formula  symmetry  system  functional  remark  result  experiment
In3Pt2TiY2  Amm2, #38  -  r²SCAN  -  principal EFG component Vzz at the Y site 6.38 ×10²¹ V/m²; (Vxx − Vyy)/Vzz at the Y site 0.85; principal EFG component Vzz at the Ti site 3.29 ×10²¹ V/m²; (Vxx − Vyy)/Vzz at the Ti site 0.39; abs(CQ) for Ti 19.6 MHz; position of the highest-frequency peak in the titanium NQR spectrum 4.14 MHz  -
hexagonal La2O3  P-3m1, #164  Fe(La) center, in the growth environment that most promotes this defect  r2SCAN with HSE06 band edges  further charges may be stable  defect formation energy of the +1 charge state for EF at the valence band edge 0.42 eV; defect formation energy of the -1 charge state for EF at the valence band edge 4.73 eV; defect formation energy of the -2 charge state for EF at the valence band edge 9.09 eV  -
Sn2Ag4Te5  R-3m, #166  -  r2SCAN+rVV10  -  ⟨ε2^inter⟩ (800–2500 nm) 17  -
Sr6Sb2N  P21/c  -  r2SCAN+rVV10  -  D(EF) with spin-orbit interaction 0.46 per eV per atom  -
Co2Se3  P-31c, #163  -  r²SCAN  -  magnetic moment 0.00 Bohr magnetons per atom  -
Al3NiSc  P2_1/m, #11  -  r²SCAN  -  formation energy -0.56 eV/atom  -
Y2AgAl8  P4/mmm  -  r²SCAN  -  λ at the reflectance dip 660 nm; R_min at the reflectivity dip 53 %  -
Ga2NiCo4Ru  R-3m, #166  -  GGA-PBEsol  -  magnetic moment 0.85 Bohr magnetons per atom  -
Nb2Zr  Fmmm, #69  -  rev-vdW-DF2  -  mean density of states in a window of roughly ±0.4 eV centred on EF 1.364 states/eV per atom  -
TiSbPoO6  P312  -  r²SCAN  -  magnetic moment 0.00 Bohr magnetons per atom  -
BaGe4O9  C2, #5  treated as non-magnetic  r²SCAN  -  mean atomic volume 13.0 Å^3/atom  BaGe4O9 (P3): volume = 13.17 Å³/atom (diffraction)
Mn3OF8  Cc  -  r2SCAN+U  -  site-projected magnetic moment of O -0.07 Bohr magnetons  -
Au2Rb5OCl  Immm, #71  -  r2SCAN+rVV10  -  hole effective mass along a 0.44 m_e  -
Pd3Pt4In  C2/m  -  r²SCAN  -  D(EF) with spin-orbit interaction 1.09 per eV per atom  -
ZnMgSe2  R3m, #160  temperature: 300  r2SCAN+rVV10  -  r2SCAN BTE lattice thermal conductivity along c at room temperature 10.22 W m⁻¹ K⁻¹  -
Rb2Si2O5  P42/nmc  -  r²SCAN  -  volumetric mass density 3.13 g/cm3; decomposition energy (negative if stable) 35 meV atom⁻¹; atomization energy per atom 5.48 eV/atom  Rb2Si2O5 (amorphous): density = 3.275 g/cm³
AgY2NaS4  Imma, #74  -  r2SCAN shifted to the HSE06 gap  -  long-wavelength index of refraction 2.36; high-frequency dielectric constant 5.55; refractive index at 589 nm 2.48; optical anisotropy Δn in the long-wavelength limit 0.009; birefringence value (Δn) at λ = 589 nm 0.011; V-number 14  -
Zn5Pd3Ba2  Ibam, #72  -  r²SCAN  -  n(Ba 5p) per atom summed over filled states 6.0; barycentre of the filled part of the Ba 5p band referenced to the Fermi energy -13.57 eV; n(Pd 4d) per atom summed over filled states 9.7; barycentre of the filled part of the Pd 4d band referenced to the Fermi energy -2.94 eV; n(Zn 3d) per atom summed over filled states 10; barycentre of the filled part of the Zn 3d band referenced to the Fermi energy -7.37 eV  -
GaCdSbSe  R3m, #160  N(Se) center  r2SCAN+rVV10 with HSE06 band edges  -  ε(0/1−) − Ev 0.03 eV; Ec − ε(0/1−) 0.94 eV  -
In2YbSe4  Cccm, #66  -  r2SCAN+rVV10  -  band-gap shift per unit pressure -13.8 meV/GPa; theoretical band gap volume deformation potential 0.53 eV; theoretical rate of change of the minimum vertical gap with the natural logarithm of volume 0.54 eV; bulk modulus 38.3 GPa  -
Cd2HgO2Cl2  C2/m, #12  -  r²SCAN  -  formation energy -1.11 eV/atom  -
h-BN  -  (C(B) + Al(B)) complex  HSE06  some electrons of Al_B–C_B(-2) may be the host's own; the host may rearrange around Al_B–C_B(-2); some electrons of Al_B(-2) may be the host's own  E_bind for (Al(B)-C(B))²⁻ from Al(B)²⁻ + C(B)⁰ (energy released on pairing) 0.28 eV  -
Ag4Pd5  C2/m, #12  -  EAM (force field)  -  mean atomic volume 15.6 Å^3/atom  -
In2O(PO4)  P-1  F on O's site, site 2i at 0.26 0.99 0.04  r2SCAN with HSE06 band edges  -  ε(1+/0) − Ev 3.29 eV; Ec − ε(1+/0) 0.06 eV  -